When AlLa₂Y [P4/mmm] (on the lattice of MgLa2Y) is calculated with DFT-r2SCAN, the lowest zone-center optical phonon frequency (negative if imaginary) is -39.27 cm-1. We ran PET-MAD-S 1.6 (machine-learned potential) on Cd₅Cu [P4/mmm] and found that its lowest zone-center optical phonon frequency (negative if imaginary) is 24.10 cm-1. We ran optPBE-vdW on Zr3Te2 [I4/mmm] and found that its lowest zone-center optical phonon frequency (negative if imaginary) is 57.47 cm-1. We ran HSE06+D3(BJ) on Nb₂CSe₂ [R3̄m] and found that its lowest zone-center optical phonon frequency (negative if imaginary) is 118.7 cm-1. We ran DFT-HSE06 on RuPtGaAl [F-43m] and found that its lowest zone-center optical phonon frequency (negative if imaginary) is 165.6 cm-1. When Sc₂MnIr₂NiAl₂ [P4̄m2] is calculated with DFT-r2SCAN (remark: doubtful), the lowest zone-center optical phonon frequency (negative if imaginary) is 93.66 cm-1. When CuGaSeTe [I2₁2₁2₁] is calculated with DFT (LDA), the lowest zone-center optical phonon frequency (negative if imaginary) is 59.21 cm-1. When LaLuCu₂O₂Te₂ [P4mm] is calculated with MACE-MPA-0 (machine-learned potential), the lowest zone-center optical phonon frequency (negative if imaginary) is 34.42 cm-1. We ran AM05 on SnPtGe [F4̄3m] and found that its lowest zone-center optical phonon frequency (negative if imaginary) is 133.7 cm-1. We ran DFT-r2SCAN on ZrTiCo₂Cu₂In₂ [P4̄m2] and found that its lowest zone-center optical phonon frequency (negative if imaginary) is 66.80 cm-1. We ran vdW-DF3-opt1 on Ca₂Au₂STeF₂ [P4mm] and found that its lowest zone-center optical phonon frequency (negative if imaginary) is -82.67 cm-1. When V₃Te₄ [P6₃/m] is calculated with DFT-HSE06, the lowest zone-center optical phonon frequency (negative if imaginary) is 49.54 cm-1. When NbNi₆Cd [P4/mmm] is calculated with DFT-HSE06, the lowest zone-center optical phonon frequency (negative if imaginary) is 110.3 cm-1. We ran DFT-PBEsol on α-quartz GeO2 [P3121] (+4.5% shear strain between [1-100] and [11-20]) and found that its lowest zone-center optical phonon frequency (negative if imaginary) is 112.0 cm-1, its mean electronic dielectric constant ε_∞ is 3.211 and its mean long-wavelength refractive index is 1.792. In the lab, unstrained GeO2 (P42/mnm) shows an electronic permittivity of 4.4 (along c). In the lab, unstrained GeO2 (hexagonal, P3121) shows a refractive index of 1.71. When HfCoGe [P4/nmm] is calculated with DFT-r2SCAN, the lowest zone-center optical phonon frequency (negative if imaginary) is 94.61 cm-1. When Hf₂N [P3̄m1] is calculated with HSE12s, the lowest zone-center optical phonon frequency (negative if imaginary) is 118.8 cm-1.